Crystal  Symmetry  Case  Method  Remark  Result  measured
tetragonal IrAuZn intermetallic  P4/nmm, #129  -  r2SCAN  -  hull distance 26 meV atom⁻¹; cohesive energy of the solid 4.15 eV per atom; DOS at EF 0.61 per eV per atom; band value of the electronic specific heat coefficient 4.32 mJ/(mol K²); mass per unit volume 16.65 g/cc; formation energy with SOC -0.152 eV per atom  -
K2Mg(SeO3)2  R-3m  -  r2SCAN  -  lattice vibrational entropy at 50 K 23 J/(mol K); lattice vibrational entropy at 100 K 81 J/(mol K); lattice vibrational entropy at 200 K 186 J/(mol K); lattice vibrational entropy at 298 K 266 J/(mol K); lattice vibrational entropy at 600 K 433 J/(mol K); lattice vibrational entropy at 1000 K 566 J/(mol K)  -
Ba3BP3O12  Ibca  -  r2SCAN  -  heat capacity Cv at 50 K 82 J/(mol K); heat capacity Cv at 100 K 158 J/(mol K); heat capacity Cv at 200 K 249 J/(mol K); heat capacity Cv at 298 K 310 J/(mol K); heat capacity Cv at 600 K 407 J/(mol K); heat capacity Cv at 1000 K 446 J/(mol K)  -
tetragonal Ni2CuIn intermetallic  P4/mmm, #123  -  PBEsol+DMFT  -  coefficient of the T-linear term in the electronic heat capacity 3.496 mJ/(mol K²)  -
YFe2CP  Cmcm  -  r2SCAN  -  hull distance 115 meV atom⁻¹; cohesive energy of the solid 5.52 eV per atom; DOS at EF 0.22 per eV per atom; band value of the electronic specific heat coefficient 2.60 mJ/(mol K²); mass per unit volume 6.09 g/cc  -
monoclinic lanthanum platinum telluride La6Pt3Te  P2_1/m, #11  -  r2SCAN  -  hull distance 49 meV atom⁻¹; cohesive energy of the solid 5.41 eV per atom; DOS at EF 0.93 per eV per atom; band value of the electronic specific heat coefficient 22.0 mJ/(mol K²); mass per unit volume 8.02 g/cc; formation energy with SOC -1.112 eV per atom  -
tetragonal lanthanum scandium ruthenium germanide LaScRuGe2  I-4m2, #119  -  r2SCAN  -  hull distance 81 meV atom⁻¹; cohesive energy of the solid 5.21 eV per atom; DOS at EF 0.56 per eV per atom; band value of the electronic specific heat coefficient 6.60 mJ/(mol K²); mass per unit volume 7.02 g/cc  -
cubic TiCo intermetallic  Pm-3m, #221  -3.6% strain along the [111] axis, no transverse cell relaxation  PBEsol+DMFT  -  coefficient of the T-linear term in the electronic heat capacity 8.756 mJ/(mol K²)  -
triclinic Ag4Au5Ga intermetallic  P-1, #2  -  r2SCAN  -  hull distance 31 meV atom⁻¹; cohesive energy of the solid 3.22 eV per atom; DOS at EF 0.27 per eV per atom; band value of the electronic specific heat coefficient 6.3 mJ/(mol K²); mass per unit volume 14.31 g/cc; formation energy with SOC -0.074 eV per atom  -
orthorhombic CrCo2 intermetallic  Cmcm, #63  -  PBEsol+DMFT  -  coefficient of the T-linear term in the electronic heat capacity 10.824 mJ/(mol K²)  -
Co2GaGe  Fm-3m  -  PBEsol+DMFT  -  coefficient of the T-linear term in the electronic heat capacity 27.248 mJ/(mol K²)  -
tetragonal iron gallium phosphide Fe8GaP4  I4/m, #87  -  PBEsol+DMFT  -  coefficient of the T-linear term in the electronic heat capacity 79.81 mJ/(mol K²)  -
GeS2  I-42d  -  r2SCAN  -  mean atomic volume Vat (T = 300 K) 24.52 Å³ per atom; density ρ at T = 300 K 3.09 g/cc; B_static 22 GPa; bulk modulus at 0 K 22 GPa; bulk modulus at 300 K 21 GPa; isobaric heat capacity at 300 K 66.0 J/(mol K)  volume = 22.88 Å³/atom (diffraction); GeS2 (amorphous): bulk modulus = 13.5 GPa; GeS2 (orthorhombic, Fdd2): density = 3.01 g/cm³ (298 K); GeS2 (phase not stated): heat capacity = 15.702 cal/(mol K) (298 K)
tetragonal CrIr2 intermetallic  I4/mmm, #139  in the unit cell of CrPt2  PBEsol+DMFT  -  coefficient of the T-linear term in the electronic heat capacity 9.462 mJ/(mol K²)  -
glassy gallium-germanium-tellurium (7 at.% Ga, 13 at.% Ge and 80 at.% Te)  -  -  r2SCAN+rVV10  a learned potential made the glass  vibrational entropy at 300 K 5.83 k_B per atom; zero-point vibrational energy 19.1 meV atom⁻¹  -
NiPt  Pmma  double counting: fixed, bands: r2scan, kelvin: 600  r2SCAN+DMFT at 600 K with a fixed double counting  -  magnetic-ion share of the DMFT DOS at the gap edge where that share is smaller (0 if gapless or if a wide band sets the gap) 0.00 %; electronic heat capacity coefficient by DMFT 12.6 mJ/(mol K²)  Pt0.5Ni0.5 (alloy, disordered fcc, Fm-3m): Sommerfeld coefficient = 12.81 mJ/(mol K²) (polycrystal, disordered, low-temperature specific heat)
trigonal barium gallium tin hydride BaGaSnH  P3m1, #156  -  r2SCAN  -  lattice vibrational entropy at 50 K 21.2 J/(mol K); lattice vibrational entropy at 100 K 55.2 J/(mol K); lattice vibrational entropy at 200 K 101.2 J/(mol K); lattice vibrational entropy at 298 K 131.6 J/(mol K); lattice vibrational entropy at 600 K 191.2 J/(mol K); lattice vibrational entropy at 1000 K 239.2 J/(mol K)  -
La2GaAlO6  C2/m  -  r2SCAN  -  lattice vibrational entropy at 50 K 12 J/(mol K); lattice vibrational entropy at 100 K 48 J/(mol K); lattice vibrational entropy at 200 K 129 J/(mol K); lattice vibrational entropy at 298 K 199 J/(mol K); lattice vibrational entropy at 600 K 351 J/(mol K); lattice vibrational entropy at 1000 K 473 J/(mol K)  -
BeCu3S4  P-43m  -  PBEsol+DMFT  -  coefficient of the T-linear term in the electronic heat capacity 8.728 mJ/(mol K²)  -
tetragonal zircon bismuth orthovanadate (BiVO4)  -  -  r2SCAN  -  average linear CTE at 300 K 8.263 ×10⁻⁶ K⁻¹; basal-plane linear expansion coefficient α⊥ at 300 K 5.663 ×10⁻⁶ K⁻¹; linear expansion coefficient α∥c at 300 K 13.46 ×10⁻⁶ K⁻¹; thermodynamic Grüneisen parameter γth at 300 K 1.356; constant-pressure heat capacity (Cp) at 300 K 116.64 J/(mol K); entropy (298.15 K) 143.10 J/(mol K)  BiVO4 (monoclinic, C2/c): linear thermal expansion coefficient = 4.664 10⁻⁶/K (ceramic, 298 to 508 K, dilatometry)
tetragonal NiAgCu2 intermetallic  I4/mmm, #139  -  PBEsol+DMFT  -  coefficient of the T-linear term in the electronic heat capacity 5.868 mJ/(mol K²)  -
monoclinic SrAuZn intermetallic  C2/m, #12  -  r2SCAN  -  hull distance 33 meV atom⁻¹; cohesive energy of the solid 2.81 eV per atom; DOS at EF 0.50 per eV per atom; band value of the electronic specific heat coefficient 3.54 mJ/(mol K²); mass per unit volume 8.10 g/cc; formation energy with SOC -0.593 eV per atom  -
cubic Sc12Ni6Au intermetallic  Im-3, #204  -  r2SCAN  -  hull distance 38 meV atom⁻¹; cohesive energy of the solid 4.58 eV per atom; DOS at EF 0.92 per eV per atom; band value of the electronic specific heat coefficient 41.2 mJ/(mol K²); mass per unit volume 5.07 g/cc; formation energy with SOC -0.393 eV per atom  -
glassy gallium-antimony-tellurium-selenium (11 at.% Ga, 55 at.% Sb, 16 at.% Te and 18 at.% Se)  -  -  r2SCAN+rVV10  a learned potential made the glass  vibrational entropy at 300 K 5.53 k_B per atom; zero-point vibrational energy 20.6 meV atom⁻¹  -